DFT results

ScMgZr2N (P4/mmm)
functional: r²SCAN
colour CIELAB (L*): 75
colour CIELAB (a*): -3
colour CIELAB (b*): -1
colour CIELAB (C*): 3

ordered LiMg0.75Zn2.25InS5 (P1, triclinic)
functional: HSE06
computed band gap: 3.10 eV

ordered GeSe0.75S0.25 (Pmn21, orthorhombic)
functional: r2SCAN shifted to the HSE06 gap
refractive index at 589 nm (along a): 7.00
refractive index at 589 nm (along b): 5.16
refractive index at 589 nm (along c): 5.31

Hf3NbO8 (Cmmm, orthorhombic), +4.5% uniaxial strain along [010]
functional: PET-MAD-S 1.6 (machine-learned potential)
volume: 11.0 Å³ per atom

MnVCl4 (Imma, orthorhombic)
functional: r2SCAN+U
net magnetic moment: 0.00 μB per atom

K4ZnPu3O12 (Im-3m, cubic)
functional: r²SCAN
energy above hull: 59 meV/atom
cohesive energy: 4.86 eV/atom
density: 6.51 g/cm³
formation energy with spin-orbit coupling: -2.494 eV/atom

Cs2TlIrF6 (Fm-3m, cubic)
functional: r²SCAN
energy above hull: 22 meV/atom
cohesive energy: 3.89 eV/atom
density: 6.44 g/cm³
formation energy with spin-orbit coupling: -2.295 eV/atom

In3Te2Se (I4/mmm, tetragonal)
functional: r2SCAN+rVV10
elastic constant (C11): 76.0 GPa
elastic constant (C12): 47.0 GPa
elastic constant (C13): 37.8 GPa
elastic constant (C33): 68.3 GPa
elastic constant (C44): 13.6 GPa
elastic constant (C66): 23.3 GPa

CaCu6O8 (Fm-3m)
functional: r²SCAN
mean spins with what they induce (Cu): 0.53 μB

Sr3MgSb2O9 (P-3m1, trigonal), holes
functional: HSE06 with spin–orbit coupling
Seebeck coefficient at 900 K (doping 1e+18 per cm³): 828 μV/K
Seebeck coefficient at 900 K (doping 1e+19 per cm³): 630 μV/K
Seebeck coefficient at 900 K (doping 1e+20 per cm³): 431 μV/K
Seebeck coefficient at 900 K (doping 1e+21 per cm³): 235 μV/K

CdBr2(0001) [P63mc] [4H polytype] contacted by Cu(111) [Fm-3m]
functional: r2SCAN+rVV10 with HSE06 band edges
remark: this method failed a lab check: a barrier's change between two metals on one substrate
electron barrier: 0.247 eV
hole barrier: 3.64 eV

cadmium(II) oxide (F-43m, cubic), at 300 K
functional: r²SCAN
median free path (heat carriers): 33 nm
median speed (heat carriers): 2.1 km/s
median lifetime (heat carriers): 15 ps

Ba2AlBiO6 (Fm-3m, cubic)
functional: MACE-MPA-0+D3(BJ) (machine-learned potential)
lowest optical phonon at the zone centre (negative if imaginary): 98.14 cm⁻¹

V2MoO7 (P21, monoclinic)
functional: r2SCAN+U+rVV10
volume: 10.6 Å³ per atom

GaB2P3 (P3m1, trigonal), +1.6% biaxial strain in the (0001) plane
functional: HSE06
computed band gap: 0.97 eV

ordered BeS0.5Se0.5 (I-42d, tetragonal), at 15 GPa
functional: GGA-PBEsol
lowest optical phonon at the zone centre (negative if imaginary): 149.9 cm⁻¹
mean lattice thermal conductivity at 300 K: 86.39 W/(m K)
lattice thermal conductivity across the c axis at 300 K: 86.92 W/(m K)
lattice thermal conductivity along the c axis at 300 K: 85.33 W/(m K)
mean lattice thermal conductivity at 300 K with a single isotope of each element: 111.4 W/(m K)

Mg2NiCu3 (R-3m), on the lattice of Mg2IrCu3
functional: r²SCAN
resistivity from phonons at 300 K (in the basal plane): 6.086 μΩ cm
resistivity from phonons at 300 K (along c): 17.76 μΩ cm
electron-phonon coupling constant λ: 0.178
electrons' mean free path at 300 K: 18.77 nm

tellurium dioxide (P-1, triclinic)
functional: HSE06
electronic permittivity: 4.37
refractive index: 2.09
birefringence: 0.387
reflectance below the gap: 0.124
electronic polarisability: 5.98 Å³ per formula unit
lab value: TeO2 (P41212): refractive index 2.27 (at 633 nm); TeO2 (alpha, tetragonal paratellurite, P41212): electronic permittivity 5.38 (single crystal, along c, 300 K, FT-IR reflectance); TeO2 (tellurite, Pbca): size of the birefringence 0.35 (single crystal, at 671 nm)

LaPtPb2Si (I4mm, tetragonal)
functional: optB88-vdW
density of states within about 0.2 eV of the Fermi level: 0.403 states/eV per atom

Ca6Te2S3Se (C2)
functional: GGA-PBEsol
lowest optical phonon at the zone centre (negative if imaginary): 87.19 cm⁻¹
mean electronic relative permittivity: 5.961
long-wavelength refractive index (mean over directions): 2.442

Sr8PdAg2 (C2/m, monoclinic)
functional: r²SCAN
computed band gap: 0.00 eV

GaSb(100) [F-43m] with a ZnTe(100) [F-43m] overlayer, fit 2
functional: r2SCAN+rVV10
shortest distance across: 2.58 Å

NaIrS2 (R-3m), neutral Na-on-Ir antisite, 28-atom cell
functional: r²SCAN
mean outward shift of the defect site's first shell of neighbours: 0.288 Å
largest shift of a host atom: 0.288 Å

ScTe (P63/mmc), Zr substituting for Sc, 1 in 16
functional: GGA-PBEsol
density of states within about 0.4 eV of the Fermi level: 0.687 states/eV per atom

CsSrSiO3(OH) (P21, monoclinic)
functional: r2SCANh
computed band gap: 5.38 eV

Sc in place of Ni at the interface of NiGe(010) on Ge(001), 1.55×10¹⁴ per cm²
functional: HSE06
remark: another sort of site lies lower; a lone dopant may differ; an idealized interface; the same calculation in r2SCAN failed its lab check
energy relative to the main interface site (in place of Ni, in the second atomic layer of NiGe): 0.00 eV
energy relative to the main interface site (in place of Ge, in the second atomic layer of NiGe): -0.14 eV
energy relative to the main interface site (in place of Ni, in the interior of NiGe): 1.45 eV

Mn3Cr2Te8 (P-3m1, trigonal)
functional: r2SCAN+rVV10
electrons per atom (filled shells, Mn 3d): 5.5
band centre from the Fermi level (filled shells, Mn 3d): -3.50 eV
electrons per atom (filled shells, Cr 3d): 4.9
band centre from the Fermi level (filled shells, Cr 3d): -2.22 eV
electrons per atom (filled shells, Te 5s): 1.9
band centre from the Fermi level (filled shells, Te 5s): -11.31 eV

SrCo2(AsO4)2 (P-1), at 300 K
functional: r2SCAN+U
median free path (heat carriers): 12 nm
median speed (heat carriers): 2.6 km/s
median lifetime (heat carriers): 3.9 ps

AcO(OH) (P21, monoclinic)
functional: r²SCAN
energy above hull: 0.0 meV/atom
cohesive energy: 5.63 eV/atom
density: 7.35 g/cm³
formation energy with spin-orbit coupling: -2.741 eV/atom

Mg2NiIr (Fm-3m, cubic)
functional: r²SCAN
unscreened plasma energy of free electrons: 6.11 eV
lowest plasmon: 15.48 eV
plasmonic quality −ε1/ε2 at 633 nm: 0.73
sunlight absorbed by an opaque piece: 33 %
daylight through a 10 nm film: 32 %
mean interband ε2 from 800 to 2500 nm: 32

Pt5Bi2 (C2/c, monoclinic)
functional: r²SCAN
plasma frequency: 3.44 eV
rms Fermi velocity: 3.99 ×10⁵ m/s
resistivity times mean free path: 18.4 ×10⁻¹⁶ Ω m²
lowest plasma frequency: 2.99 eV
highest plasma frequency: 3.89 eV
resistivity times mean free path along best axis: 15.4 ×10⁻¹⁶ Ω m²

Cs2BaCaZnSe4 (Cm, monoclinic)
functional: r²SCAN
mean electronic relative permittivity: 4.113
long-wavelength refractive index (mean over directions): 2.028